Calculated properties

layered perovskite F4MnRb2
functional: r2SCAN
remark: not the ground state
largest spin moment on one atom: 4.421 μB

Fe-langasite Fe3NbO14Si2Sr3
functional: r2SCAN+rVV10
remark: not the ground state
largest spin moment on one atom: 3.886 μB
experiment: ordered moment 3.87 μB (for Fe, 1.8 K, neutron powder diffraction)

Sr2FeTaO6 (Fm-3m)
functional: LAK
remark: not the ground state
largest spin moment on one atom: 4.183 μB

MnSe (I-4m2)
functional: mBEEF
largest spin moment on one atom: 4.392 μB